First-principles data

When tetragonal CaFeRhGe$_2$ [No. 119] is calculated with r2SCAN, the bulk modulus B is 100 GPa.
When monoclinic Ac$_2$PdSiO$_6$ [No. 14] is calculated with r2SCAN, the E$_f$ is -2.93 eV/atom.
We ran r²SCAN+U shifted to the HSE06 gap on RbHg2FeF8 [P-1] and found that its static index of refraction (electronic only) is 1.60, its electronic dielectric constant is 2.56, its optical constant n at 589 nm is 1.62, its double refraction at long wavelengths is 0.096, its Δn(589 nm) is 0.103 and its V-number is 38.
We ran PET-MAD-S 1.6 (machine-learned potential) on AlW4 [I4/m] and found that its lowest zone-centre optic mode frequency (negative when imaginary) is 139.9 1/cm.
We ran MS-B86bl on Ti2MnIn [P4/mmm] (at 4 GPa) and found that its electronic DOS in a window of about ±0.2 eV centered on the Fermi energy is 0.397 states/eV per atom and its mean Fermi speed is 2.646 10⁵ m/s.
When monoclinic CuMoSe$_3$Te [No. 6] is calculated with rev-vdW-DF2, the E$_f$ is -0.14 eV/atom.
We ran r2SCAN on Pd7InSb2As2 [I4/mmm] and found that its unscreened plasma frequency is 4.50 eV, its v$_F$,rms is 6.68 ×10⁵ m/s, its ρ$_0$ × λ is 17.6 ×10⁻¹⁶ Ω m², its minimum unscreened plasma frequency is 2.22 eV, its maximum plasma frequency is 5.28 eV and its resistivity–mean free path product along the best axis is 13.1 ×10⁻¹⁶ Ω m².
We ran r²SCAN+rVV10 on orthorhombic HgUO$_4$ [No. 65] and found that its calculated electronic band gap is 1.94 eV.
We ran r²SCAN+D4 on monoclinic HgGa$_2$Se$_3$ [No. 11] and found that its modulus of rigidity is 7 GPa and its E-modulus is 17 GPa.
When trigonal AlSnS$_2$ [No. 156] is calculated with r²SCAN+rVV10, the free-carrier plasma energy without interband screening is 3.88 eV, the lowest bare plasma energy over all polarisations is 1.64 eV, the ħω of the lowest plasmon is 18.11 eV, the interband threshold energy E$_{ib}$ is 0.73 eV and the opaque-surface solar absorptance α$_{sol}$ is 56 %.
We ran MACE-MPA-0 (machine-learned potential) on Mo8Cr [I4/mmm] and found that its cell volume per atom is 15.3 Å³/atom.
We ran r²SCAN with HSE06 band edges on Mo substituting for vanadium in monoclinic BiMgVO$_5$ [No. 14] (remark: further charges may be stable) and found that its full width at half maximum of the emission band at 300 K for hole capture at charge 0 is 0.67 eV.
When GaIn4As3P2 [R3m] (at 3 GPa) is calculated with PET-OMat-S (machine-learned potential) (remark: without LO-TO splitting), the highest optical phonon frequency at Γ is 328 1/cm.
We ran rev-vdW-DF2 on hexagonal Ti$_2$Se$_3$Te [No. 187] (at the lattice parameters of Mo$_2$Se$_3$Te) and found that its mean nearest-neighbor separation is 2.598 Å and its average Ti-site bond length (6 nearest neighbors) is 2.600 Å.
We ran r2SCAN on BaH2 [P63/mmc] and found that its cell volume per atom is 17.1 Å³/atom. Experiment gives BaH2 (Pnma) a volume of 18.54 Å³/atom (diffraction).
We ran vdW-DF-cx on rhombohedral CoIrF6 [#148] (3 GPa) and found that its net spin moment is 0.49 μ_B/atom.
When orthorhombic CsO [No. 64] (uniaxial strain ε = +2.25% along [010]) is calculated with PBEsol, the lowest zone-centre optic mode frequency (negative when imaginary) is 34.61 1/cm, the ε$_∞$ (isotropic average) is 3.370 and the directionally averaged long-wavelength refractive index is 1.836.
When rhombohedral CsYTeSe [No. 160] is calculated with r²SCAN+rVV10, the 5p orbital population per Cs atom (occupied states) is 6.0, the occupied Cs 5p band center relative to the valence band maximum is -8.87 eV, the 4d orbital population per Y atom (occupied states) is 1.8, the 5s orbital population per Te atom (occupied states) is 1.7, the occupied Te 5s band center relative to the valence band maximum is -10.07 eV and the 5p orbital population per Te atom (occupied states) is 4.9.
We ran HSE06 on orthorhombic LiZn$_2$GeO$_3$N [No. 31] and found that its net spin moment is 0.00 μ_B/atom.
When tetragonal Ti$_8$Ru$_3$Cu$_5$ [No. 99] is calculated with PBEsol, the calculated electronic band gap is 0.00 eV.
When rhombohedral Ca$_2$Rh$_3$Sb [No. 166] is calculated with r2SCAN, the PDOS(E$_F$) of calcium 3d orbitals per eV per atom of Ca is 0.14, the PDOS(E$_F$) of rhodium 4d orbitals per eV per atom of Rh is 0.67, the PDOS(E$_F$) of antimony 5s orbitals per eV per atom of Sb is 0.022 and the PDOS(E$_F$) of antimony 5p orbitals per eV per atom of Sb is 0.35.
We ran evGW0 on empressite (AgTe) (r2SCAN+rVV10 optimized structure) and found that its calculated lowest direct bandgap is 0.85 eV. Measurements on it find a band gap of 0.73 eV (orthorhombic).
We ran HSE06 on Cl on O's site in orthorhombic Y2W3O12 [Pbcn] (site 8d at 0.16 0.14 0.21) and found that its (0/+) level relative to the valence band maximum is 4.15 eV, its (0/+) level's depth below the conduction band minimum is 2.01 eV, its (−/0) level relative to the valence band maximum is 5.37 eV and its (−/0) level's depth below the conduction band minimum is 0.78 eV.
We ran r2SCAN on RbPdF5 [Imma] and found that its m$_e$* is 1.60 m_e.
We ran r2SCAN on BaGe6 [Cmcm] and found that its superconducting critical temperature T$_c$ at μ* = 0.10 is 3.7 K and its superconducting critical temperature T$_c$ at μ* = 0.16 is 1.8 K.
When electrons in YAg2SbS4 [P2/m] is calculated with HSE06 + spin-orbit coupling, the thermopower at 300 K for a doping level of 1e+18 cm⁻³ is -391 μV K⁻¹, the thermopower at 300 K for a doping level of 1e+19 cm⁻³ is -209 μV K⁻¹, the thermopower at 300 K for a doping level of 1e+20 cm⁻³ is -76 μV K⁻¹ and the thermopower at 300 K for a doping level of 1e+21 cm⁻³ is -38 μV K⁻¹.
When holes in K4OBr2 [I4/mmm] is calculated with r²SCAN + spin-orbit coupling, the thermopower at 300 K for a doping level of 1e+18 cm⁻³ is 716 μV K⁻¹, the thermopower at 300 K for a doping level of 1e+19 cm⁻³ is 517 μV K⁻¹, the thermopower at 300 K for a doping level of 1e+20 cm⁻³ is 320 μV K⁻¹ and the thermopower at 300 K for a doping level of 1e+21 cm⁻³ is 131 μV K⁻¹.
We ran r²SCAN+U on tetragonal GaZrMoO$_6$ [No. 102] and found that its mean Mo spin magnetic moment including the spin polarization it induces is 1 μ_B.
When cubic ZrN (uniaxial strain ε = -2.4% along [001]) is calculated with PBEsol, the cell volume per atom is 11.6 Å³/atom. Experimentally, unstrained ZrN (Fm-3m) has a volume of 11.99 Å³/atom (diffraction).
We ran r²SCAN+U+rVV10 shifted to the HSE06 gap on monoclinic CrH$_2$F$_2$ [No. 12] and found that its photon energy hν at the 1 per micron onset of direct absorption is 4.74 eV, its calculated absorption edge offset above E$_g$ is 0.00 eV, its photon energy hν at the 10 per micron onset of direct absorption is 6.83 eV, its α$_{dir}$(589 nm) is 0.00 per μm and its photovoltaic efficiency limit of a 0.5 μm film from direct optical transitions is 0.0 %.
When trigonal Hf(SeO$_4$)$_2$ [No. 164] is calculated with r²SCAN+rVV10, the conduction-band density-of-states effective mass is 0.62 m_e, the effective DOS N$_c$ (T = 300 K) is 1.2e+19 per cm³, the ΔE to next CB is 1.03 eV, the effective mass of holes is 5.7 m_e, the hole DOS mass m$_{dh}$ is 13 m_e and the effective density of states for holes at T = 300 K is 1.1e+21 per cm³.
When monoclinic MnTa$_2$Se$_4$ [No. 12] is calculated with r2SCAN, the d ln M/d ln V is 0.22 and the incompressibility K is 79.6 GPa.